Computed values

CaTi2O4-type magnesium aluminate, Oᵢ, in the growth that favours it most | r²SCAN with HSE06 band edges (remark: further charges may be stable) | energy of defect formation with the Fermi level at the gap centre 3.92 eV
rhombohedral KSn₂(PO₄)₃ in R3̄c | DFT-HSE06 | calculated band gap 5.34 eV
monoclinic KNd(SO₄)₂ in C2/m, (110) surface plane | DFT-r2SCAN | H₂O adsorption energy (ΔE_ads) at a cationic metal or metalloid center -1.00 eV | NH₃ adsorption energy (ΔE_ads) at a cationic metal or metalloid center -1.06 eV | H₂O adsorption energy minus NH₃ adsorption energy on a metal/metalloid cation 0.06 eV
monoclinic KNa₂Tl₃Cl₆ in C2/m | r²SCAN+rVV10 shifted to the HSE06 gap | n∞ 1.86 | high-frequency dielectric constant 3.46 | index of refraction at 589 nm 1.91 | long-wavelength Δn 0.034 | birefringence (λ = 589 nm) 0.036 | Abbe number 24
tetragonal LuMn₄Al₈ in I4/mmm | r²SCAN, with independent particles | film k at 193 nm 2.58 | thin-film refractive index (n) at λ = 193 nm 1.33 | thickness for OD 3 at 193 nm 42 nm
monoclinic In₂ZrF₆ in C2/m, -2% uniaxial strain along [100] | DFT-r2SCAN (remark: doubtful: the cell may not be fully relaxed) | orientationally averaged electronic relative permittivity εr,∞ 3.213
alpha-quartz silica, C_O–Cuᵢ | DFT-r2SCAN | binding energy Eb for (C_O–Cuᵢ)²⁺ from C_O¹⁺ + Cuᵢ¹⁺ (positive if bound) 0.80 eV | binding energy Eb for (C_O–Cuᵢ)¹⁺ from C_O⁰ + Cuᵢ¹⁺ (positive if bound) 1.17 eV | binding energy Eb for (C_O–Cuᵢ)⁰ from C_O¹⁻ + Cuᵢ¹⁺ (positive if bound) 3.09 eV | binding energy Eb for (C_O–Cuᵢ)¹⁻ from C_O²⁻ + Cuᵢ¹⁺ (positive if bound) 3.40 eV
monoclinic Sr₃Sn₂VO₉ in C2/m | r²SCAN+U and HSE06 (remark: has imaginary modes) | high-frequency dielectric constant 4.18 | refractive index n 2.04 | linear birefringence 0.061 | optical reflectivity at photon energies below Eg 0.118 | electronic dipole polarizability 23.5 Å³ per formula unit | maximum polar-mode LO frequency ωLO 835 cm-1
monoclinic MnSbO₂I in P2₁/m | DFT (LDA) (remark: not the ground state) | electron effective mass m* 0.86 m_e
trigonal ordered In₀.₅Al₁.₅NAs in P3m1, +0.5% biaxial strain in the (11-20) plane | vdW-DF2 | volume per atom 19.2 Å³ per atom
Cu3PSe4 in Pmn21 | DFT-r2SCAN | calculated band gap 0.34 eV [experiment: band gap = 1.4 eV (powder, 295 K, diffuse reflectance)]
Ag4(SeO4)Te in P213 | DD-r²SCANH with spin-orbit coupling | calculated band gap 1.60 eV